In experiments on ZnO (P63mc), the quadrupole coupling is 2.406 MHz (for Zn, for ⁶⁷Zn, at 296 K, by nuclear magnetic resonance, on a single crystal). At the r²SCAN level, ZnO [Pbca] shows a field gradient Vzz (Zn) of 4.67 ×10²¹ V/m², a field gradient's asymmetry (Zn) of 0.17, a quadrupole coupling size (Zn) of 13.8 MHz, a highest NQR line (Zn) of 4.11 MHz, a field gradient Vzz (O) of -1.50 ×10²¹ V/m² and a field gradient's asymmetry (O) of 0.25.

According to a hydrogen-like model (on r2SCAN+rVV10's band mass), Sn incorporated on the Ag sublattice in HgAg2GeTe2Se2 [C2] (remark: a hydrogen-like estimate) has a defect's donor level by DD-RSH-CAM, below the conduction-band bottom of 0.01 eV.